Computed values

* AsKZn (P63/mmc): HSE06 calculated band gap 1.24 eV
* Sc3Ni2PtBi3 (I-4m2): r2SCAN+rVV10 electron effective mass 1.07 m_e
* TlNp2O6 (P4/nmm): r²SCAN volume 17.4 Å³/atom
* Te2Br (I4/mmm): rev-vdW-DF2 magnetic moment 0.00 μB/atom
* N3TaZr (R3c): r²SCAN density 8.61 g/cm³, cohesive energy 7.08 eV/atom
* crystal of SnSe grown at anion share 0.9 and a temperature of 700 °C, with sodium doping of 10^19.7 per cm³: VASP (PBEsol with hybrid band edges) log10 of the holes per cm³ 19.82, log10 of the compensating charge per cm³ 15.99, log10 of the solubility per cm³ 20.41, supersaturation -0.293 eV
* C2NbSi (P-4m2): PBEsol lowest optical phonon at the zone centre (negative if imaginary) 190.4 cm⁻¹
* LiEu3N2 (P-3m1): r²SCAN largest atomic moment 6.52 μB, magnetisation 1.79 T, size of the spin polarisation at Fermi level 86 %, lead of parallel spins over the best other order 10 meV per magnetic atom
* CaFeSi (P4/nmm): r²SCAN bulk modulus 63 GPa
* Cu2Se2Tl (I4/mmm): isotropic Eliashberg theory in PBEsol superconducting temperature by isotropic Eliashberg theory 0.0 K
* ScWO4 (Pnc2), element: W: PBEsol+U+V mean U by linear response 4.05 eV, mean V to the ligands by linear response 1.08 eV, d share of the valence-band top by PBEsol+U+V 58 %
* Rb2Se2 (P-62m): HSE06 calculated least direct gap 2.19 eV
* GdTa3H8 (Pm-3m): r²SCAN density 11.53 g/cm³, energy above competing phases 126 meV/atom, cohesive energy 4.09 eV/atom, states at Fermi level 0.38 per eV per atom
* AgCu2Rh (P4/mmm): PBEsol lowest optical phonon at the zone centre (negative if imaginary) 36.97 cm⁻¹
* CoFeNb2S2 (Pm): PET-OMat-S (machine-learned potential) (remark: without LO-TO splitting) highest zone-center phonon 408 cm-1
* β-tin telluride (001) surface, 6.3 Å thick film: LDA (remark: doubtful: it includes the strain energy of another functional's geometry) surface energy 0.25 J/m2
* fluorite cadmium fluoride, (001) plane strained biaxially by -1.6%: PBEsol lowest optical phonon at the zone centre (negative if imaginary) 227.9 cm⁻¹, mean lattice thermal conductivity at 300 K 4.822 W/(m K), lattice thermal conductivity across the c axis at 300 K 4.830 W/(m K), lattice thermal conductivity along the c axis at 300 K 4.806 W/(m K), mean lattice thermal conductivity at 300 K with a single isotope of each element 4.838 W/(m K) [measured: unstrained CdF2 (Fm-3m): thermal conductivity = 4.3 W/(m K) (300 K), thermal conductivity = 4.4 W/(m K) (300 K, steady-state longitudinal heat flow)]
* Na2PdPt (Fm-3m): LDA formation energy 0.20 eV/atom
* AsGe2P (Pnma): r2SCAN+D4 exfoliation energy 14.4 meV/Å²
* AlCa2NbO6 (R-3): HSE06 calculated least direct gap 5.16 eV
* AuFSrTe (P4/nmm): r2SCAN+rVV10 volume 21.9 Å³/atom
* LaPt2Be2 (Fddd): r²SCAN density 10.52 g/cm³, cohesive energy 5.47 eV/atom, states at Fermi level 0.476 per eV per atom
* α-AuTi: PBE volume 17.1 Å³/atom [measured: AuTi (Pm-3m): volume = 17.23 Å³/atom (diffraction)]
* InB2N2P (P3m1): MACE-MPA-0 (machine-learned potential) (remark: without LO-TO splitting) highest zone-center phonon 1060 cm-1
* Co2Cs3O5 (C2): r2SCAN+U largest atomic moment 2.86 μB, magnetisation 0.00 T, lead of parallel spins over the best other order -210.2 meV per magnetic atom
* Mo2NbTa (Fm-3m): PET-MAD-S 1.6 (machine-learned potential) (remark: without LO-TO splitting) highest zone-center phonon 204 cm-1
* BaO8Se2Tl2 (R-3m): r²SCAN magnetic moment 0.00 μB/atom
* magnesium metaphosphate (MgP2O6) (C2/c): r2SCAN+rVV10 static dielectric constant 5.4
* D022 vanadium trialuminide: PW91 mean Fermi velocity 2.143 10⁵ m/s
* MgTe3Zn2 (P3m1), cell parameters taken from MgCd2Te3: LDA calculated band gap 0.87 eV
* Ba (Im-3m): PBEsol mean linear thermal expansion coefficient at 300 K 18.50 10⁻⁶/K [measured: linear thermal expansion coefficient = 20.6 10⁻⁶/K (298 K, CRC Handbook value)]
* AlBi2O6Ru (P4/mmm), at p = 8 GPa: PBE lattice constant a 3.838 Å, lattice constant c 7.717 Å, density 9.380 g/cm³, mean distance to the nearest neighbour 2.047 Å